Computed values

With r²SCAN, we obtain for Sn2ZnMgAs4 [I-4, no. 82] an average volume per atom of 26.5 A^3/atom. With r²SCAN, we obtain for WHfLi2N4 [Pc, no. 7] an average volume per atom of 12.1 A^3/atom. Calculations on Ti3WSi4 [Pmm2, no. 25] with PET-OMat-S (machine-learned potential) yield an average volume per atom of 14.9 A^3/atom. Calculations on MgTeO4 [Pbcn, no. 60] with r²SCAN yield an average volume per atom of 11.4 A^3/atom. Calculations on IrRu5V2 [Amm2, no. 38] with GGA-PBEsol yield an average volume per atom of 13.3 A^3/atom. Calculations on Ag4Pd3 [Immm, no. 71] with WC yield an average volume per atom of 15.8 A^3/atom. Calculations on AlIr2Hf2 [Immm, no. 71] with r²SCAN yield an average volume per atom of 17.7 A^3/atom. Measurements on TiSe2 (P-3m1) find a volume of 21.60 Å³/atom (diffraction). Calculations on TiSe2 [P63mc, no. 186] with DFT-LDA yield an average volume per atom of 20.2 A^3/atom. With r²SCAN, we obtain for Zn2AgPd [P2/m, no. 10] an average volume per atom of 14.7 A^3/atom. Calculations on Sn2BaO3 [C2/c, no. 15] (at p = 2 GPa) with PET-OMAD-S (machine-learned potential) yield an average volume per atom of 19.5 A^3/atom. With r²SCAN, we obtain for SnMgLi2Se3S [P1, no. 1] an average volume per atom of 24.9 A^3/atom. With r2SCAN+rVV10, we obtain for SnBiKBr6 [P42nm, no. 102] an average volume per atom of 37.3 A^3/atom. Calculations on LaNiAl4Ge2 [R-3m] (+2% biaxial strain in the (0001) plane) with GGA-PBEsol yield an average volume per atom of 19.7 A^3/atom. With r2SCAN+rVV10, we obtain for Fr2IBr [R-3m] an average volume per atom of 54.6 A^3/atom. With r²SCAN, we obtain for CdB2PbO6 [R-3] (+2.4% biaxial strain in the (10-10) plane) an average volume per atom of 11.6 A^3/atom. With r2SCAN+rVV10, we obtain for SrSnBi4 [C2/m] an average volume per atom of 33.6 A^3/atom. Calculations on VNb2TaO10 [Cm, no. 8] (at p = 2 GPa) with PET-OMAD-S+D3(BJ) (machine-learned potential) yield an average volume per atom of 12.5 A^3/atom. With r²SCAN, we obtain for BaSr3Hf2O7S [Cmmm] an average volume per atom of 16.7 A^3/atom. With r²SCAN, we obtain for TiK2Br4Cl2 [I4/mmm, no. 139] an average volume per atom of 29.8 A^3/atom. Calculations on Kr [Im-3m, no. 229] with r2SCAN+D3(BJ)-ATM+SOC yield an average volume per atom of 47.7 A^3/atom. Calculations on PtPu [R-3m, no. 166] with GGA-PBEsol (remark: not the ground state) yield an average volume per atom of 17.8 A^3/atom. With PET-OMat-S (machine-learned potential), we obtain for Sn2MoHfS8 [C2/m, no. 12] (at p = 2 GPa) an average volume per atom of 22.5 A^3/atom. With r²SCAN, we obtain for Na3Cd3OsO8 [R-3m] an average volume per atom of 13.6 A^3/atom. With r²SCAN, we obtain for ZnPtGe [Pnma, no. 62] an average volume per atom of 15.9 A^3/atom. Calculations on MnLa3Mg [Pm-3m, no. 221] with MACE-MPA-0 (machine-learned potential) yield an average volume per atom of 30.5 A^3/atom. In the lab, IrTi3 (Pm-3n) shows a volume of 15.64 Å³/atom (diffraction). Calculations on IrTi3 [Fm-3m, no. 225] with r²SCAN yield an average volume per atom of 15.6 A^3/atom. With r2SCAN+rVV10, we obtain for Ge4Sb2Te7 [R-3m, no. 166] an average volume per atom of 29.1 A^3/atom. With GGA-PBEsol, we obtain for VTaGe2Si2 [C2/m, no. 12] an average volume per atom of 14.3 A^3/atom. With r2SCAN+rVV10, we obtain for CoMoP4 [P21, no. 4] (NM calculation) an average volume per atom of 13.9 A^3/atom. Calculations on CrHoO4Br [C2/m, no. 12] with r²SCAN yield an average volume per atom of 16.3 A^3/atom. With r²SCAN, we obtain for AlZn3Ni8Nb4 [Pm-3m, no. 221] an average volume per atom of 13.0 A^3/atom. With r²SCAN, we obtain for Ru5FeMn2 [P4/mmm, no. 123] an average volume per atom of 13.4 A^3/atom.